Calculated properties

4H-copper / DFT-r2SCAN / Drude plasma frequency in the a direction 8.9 eV / Drude plasma energy ħω_p in the c direction 8.9 eV [measured: Cu (Fm-3m): plasma energy 9.3 eV (bulk), plasma energy 9.3 eV (bulk, Drude parameter)]
LaRh6Si4 (P-6m2) / DFT-r2SCAN / Drude plasma frequency in the a direction 3.2 eV / Drude plasma energy ħω_p in the c direction 3.8 eV
D03 LaMg$_{3}$ / DFT-r2SCAN / intraband plasma frequency Ω$_{p}$ 4.1 eV / rms Fermi velocity 0.61 ×10⁶ m/s / logarithmic average phonon frequency ω$_{log}$ 14 meV / λ-weighted rms phonon frequency √⟨ω²⟩ 18 meV / electron-phonon coupling constant λ times mean square phonon energy 90 meV² / median phonon energy weighted by α²F(ω)/ω 10 meV
PdBi (P63/mmc) / DFT-r2SCAN / Drude plasma frequency in the a direction 7.3 eV / Drude plasma energy ħω_p in the c direction 6.6 eV
GdRh2B2C (I4/mmm) / DFT-PBEsol / Drude plasma energy ħω_p in the majority-spin channel 3.4 eV / majority-spin electronic density of states N_↑(E$_{F}$) 0.19 per eV per atom / majority-spin electron–phonon coupling constant λ 0.39 / transport e-ph coupling strength of majority-spin electrons 0.39 / plasma frequency of the minority-spin carriers 3.0 eV / Fermi-level DOS of minority-spin electrons 0.20 per eV per atom
In$_{2}$Te (#164) / DFT-r2SCAN / intraband plasma frequency Ω$_{p}$ 4.5 eV / rms Fermi velocity 0.91 ×10⁶ m/s / DOS at E$_{F}$ summed over both spin channels 0.29 per eV per atom / EPC constant λ 0.56 / transport EPC parameter 0.55 / phonon energy ħω where cumulative λ$_{tr}$(ω) reaches λ$_{tr}$/2 8.5 meV
C49 hafnium disilicide / DFT-r2SCAN / Drude plasma frequency in the a direction 4.3 eV / plasma frequency along the b axis 2.7 eV / Drude plasma energy ħω_p in the c direction 4.7 eV [measured: plasma energy 1.5 eV (Drude parameters from optical data collated by Nava et al.)]
C49 hafnium digermanide / DFT-r2SCAN / intraband plasma frequency Ω$_{p}$ 3.9 eV / rms Fermi velocity 0.63 ×10⁶ m/s / DOS at E$_{F}$ summed over both spin channels 0.26 per eV per atom / EPC constant λ 0.34 / transport EPC parameter 0.34 / phonon energy ħω where cumulative λ$_{tr}$(ω) reaches λ$_{tr}$/2 16 meV
S-phase MgCuAl$_{2}$ / DFT-r2SCAN / Drude plasma frequency in the a direction 6.9 eV / plasma frequency along the b axis 5.5 eV / Drude plasma energy ħω_p in the c direction 7.1 eV
V$_{4}$AuGaC$_{2}$ (#187) / PBEsol+SOC / intraband plasma frequency Ω$_{p}$ 3.3 eV / rms Fermi velocity 0.34 ×10⁶ m/s / logarithmic average phonon frequency ω$_{log}$ 29 meV / λ-weighted rms phonon frequency √⟨ω²⟩ 40 meV / electron-phonon coupling constant λ times mean square phonon energy 340 meV² / median phonon energy weighted by α²F(ω)/ω 33 meV
Pd$_{4}$Au$_{3}$In (#139) / DFT-r2SCAN / Drude plasma frequency in the a direction 4.4 eV / Drude plasma energy ħω_p in the c direction 4.7 eV
LaNi (#63) / DFT-r2SCAN / intraband plasma frequency Ω$_{p}$ 4.5 eV / rms Fermi velocity 0.47 ×10⁶ m/s / logarithmic average phonon frequency ω$_{log}$ 8.0 meV / λ-weighted rms phonon frequency √⟨ω²⟩ 9.5 meV / electron-phonon coupling constant λ times mean square phonon energy 67 meV² / median phonon energy weighted by α²F(ω)/ω 8.2 meV
Sc3Ni2Ga (P4/mmm) / DFT-r2SCAN / Drude plasma frequency in the a direction 5.3 eV / Drude plasma energy ħω_p in the c direction 4.0 eV
hexagonal Laves phase MgIr$_{2}$ / PBEsol+SOC / intraband plasma frequency Ω$_{p}$ 3.6 eV / rms Fermi velocity 0.33 ×10⁶ m/s / DOS at E$_{F}$ summed over both spin channels 0.71 per eV per atom / EPC constant λ 0.53 / transport EPC parameter 0.55 / phonon energy ħω where cumulative λ$_{tr}$(ω) reaches λ$_{tr}$/2 13 meV
alpha-molybdenum disilicide (#139) / DFT-r2SCAN / intraband plasma frequency Ω$_{p}$ 2.3 eV / rms Fermi velocity 0.63 ×10⁶ m/s / DOS at E$_{F}$ summed over both spin channels 0.07 per eV per atom / EPC constant λ 0.08 / transport EPC parameter 0.08 / phonon energy ħω where cumulative λ$_{tr}$(ω) reaches λ$_{tr}$/2 35 meV
IrB (Cmcm) / PBEsol+SOC / Drude plasma frequency in the a direction 3.8 eV / plasma frequency along the b axis 2.9 eV / Drude plasma energy ħω_p in the c direction 3.4 eV
ordered Ta$_{2}$W$_{0.5}$Mo$_{0.5}$ (#123) / PBEsol+SOC / intraband plasma frequency Ω$_{p}$ 6.7 eV / rms Fermi velocity 0.55 ×10⁶ m/s / logarithmic average phonon frequency ω$_{log}$ 14 meV / λ-weighted rms phonon frequency √⟨ω²⟩ 17 meV / electron-phonon coupling constant λ times mean square phonon energy 160 meV² / median phonon energy weighted by α²F(ω)/ω 16 meV
WAl$_{5}$ (#182) / PBEsol+SOC / Drude plasma frequency in the a direction 4.1 eV / Drude plasma energy ħω_p in the c direction 3.4 eV
Pr$_{3}$NiGa$_{10}$ (#47) / DFT-r2SCAN / intraband plasma frequency Ω$_{p}$ 3.6 eV / rms Fermi velocity 0.64 ×10⁶ m/s / DOS at E$_{F}$ summed over both spin channels 0.24 per eV per atom / EPC constant λ 0.39 / transport EPC parameter 0.40 / phonon energy ħω where cumulative λ$_{tr}$(ω) reaches λ$_{tr}$/2 11 meV
VWMo2 (Fm-3m) / DFT-r2SCAN / intraband plasma frequency Ω$_{p}$ 7.5 eV / rms Fermi velocity 0.85 ×10⁶ m/s / logarithmic average phonon frequency ω$_{log}$ 24 meV / λ-weighted rms phonon frequency √⟨ω²⟩ 26 meV / electron-phonon coupling constant λ times mean square phonon energy 160 meV² / median phonon energy weighted by α²F(ω)/ω 26 meV
shandite-type Ni3Sn2S2 (R-3m) / PBEsol+SOC / intraband plasma frequency Ω$_{p}$ 3.1 eV / rms Fermi velocity 0.35 ×10⁶ m/s / DOS at E$_{F}$ summed over both spin channels 0.47 per eV per atom / EPC constant λ 0.39 / transport EPC parameter 0.37 / phonon energy ħω where cumulative λ$_{tr}$(ω) reaches λ$_{tr}$/2 14 meV
Sc$_{4}$NbRu$_{5}$ (#123) / DFT-r2SCAN / intraband plasma frequency Ω$_{p}$ 5.8 eV / rms Fermi velocity 0.65 ×10⁶ m/s / DOS at E$_{F}$ summed over both spin channels 0.48 per eV per atom / EPC constant λ 0.22 / transport EPC parameter 0.21 / phonon energy ħω where cumulative λ$_{tr}$(ω) reaches λ$_{tr}$/2 19 meV
Ta$_{2}$Se (#129) / PBEsol+SOC / intraband plasma frequency Ω$_{p}$ 2.3 eV / rms Fermi velocity 0.22 ×10⁶ m/s / DOS at E$_{F}$ summed over both spin channels 0.76 per eV per atom / EPC constant λ 0.70 / transport EPC parameter 0.68 / phonon energy ħω where cumulative λ$_{tr}$(ω) reaches λ$_{tr}$/2 13 meV [measured: electron–phonon coupling constant 0.61 (layered tetragonal, tP6, ceramic, by McMillan's formula, heat capacity with McMillan equation)]
LaRh$_{2}$Ge$_{2}$ (#139) / DFT-r2SCAN / intraband plasma frequency Ω$_{p}$ 4.0 eV / rms Fermi velocity 0.52 ×10⁶ m/s / DOS at E$_{F}$ summed over both spin channels 0.43 per eV per atom / EPC constant λ 0.30 / transport EPC parameter 0.31 / phonon energy ħω where cumulative λ$_{tr}$(ω) reaches λ$_{tr}$/2 14 meV
Ti2Ge3Si (C2221) / DFT-r2SCAN / Drude plasma frequency in the a direction 5.2 eV / plasma frequency along the b axis 5.0 eV / Drude plasma energy ħω_p in the c direction 4.9 eV
YRh$_{4}$Ge$_{6}$ (#121) / DFT-r2SCAN / intraband plasma frequency Ω$_{p}$ 3.0 eV / rms Fermi velocity 0.44 ×10⁶ m/s / logarithmic average phonon frequency ω$_{log}$ 12 meV / λ-weighted rms phonon frequency √⟨ω²⟩ 16 meV / electron-phonon coupling constant λ times mean square phonon energy 140 meV² / median phonon energy weighted by α²F(ω)/ω 13 meV
Ta$_{4}$Nb$_{4}$Ru (#139) / PBEsol+SOC / intraband plasma frequency Ω$_{p}$ 5.6 eV / rms Fermi velocity 0.46 ×10⁶ m/s / DOS at E$_{F}$ summed over both spin channels 0.96 per eV per atom / EPC constant λ 0.61 / transport EPC parameter 0.58 / phonon energy ħω where cumulative λ$_{tr}$(ω) reaches λ$_{tr}$/2 19 meV
Y$_{2}$B$_{3}$C$_{2}$ (#65) / DFT-r2SCAN / Drude plasma frequency in the a direction 4.5 eV / plasma frequency along the b axis 5.5 eV / Drude plasma energy ħω_p in the c direction 4.1 eV
Y$_{5}$S$_{7}$ (#12) / DFT-r2SCAN / intraband plasma frequency Ω$_{p}$ 2.1 eV / rms Fermi velocity 0.59 ×10⁶ m/s / DOS at E$_{F}$ summed over both spin channels 0.12 per eV per atom / EPC constant λ 0.25 / transport EPC parameter 0.32 / phonon energy ħω where cumulative λ$_{tr}$(ω) reaches λ$_{tr}$/2 19 meV
CaRu$_{2}$As$_{2}$ (#139) / DFT-r2SCAN / intraband plasma frequency Ω$_{p}$ 3.8 eV / rms Fermi velocity 0.61 ×10⁶ m/s / DOS at E$_{F}$ summed over both spin channels 0.27 per eV per atom / EPC constant λ 0.27 / transport EPC parameter 0.29 / phonon energy ħω where cumulative λ$_{tr}$(ω) reaches λ$_{tr}$/2 14 meV
Zr$_{2}$Ni$_{3}$P$_{3}$ (#62) / DFT-PBEsol / intraband plasma frequency Ω$_{p}$ 2.3 eV / rms Fermi velocity 0.23 ×10⁶ m/s / DOS at E$_{F}$ summed over both spin channels 0.51 per eV per atom / EPC constant λ 0.35 / transport EPC parameter 0.36 / phonon energy ħω where cumulative λ$_{tr}$(ω) reaches λ$_{tr}$/2 20 meV
CaMg$_{2}$Au (#63) / PBEsol+SOC / intraband plasma frequency Ω$_{p}$ 4.1 eV / rms Fermi velocity 0.57 ×10⁶ m/s / logarithmic average phonon frequency ω$_{log}$ 14 meV / λ-weighted rms phonon frequency √⟨ω²⟩ 18 meV / electron-phonon coupling constant λ times mean square phonon energy 80 meV² / median phonon energy weighted by α²F(ω)/ω 17 meV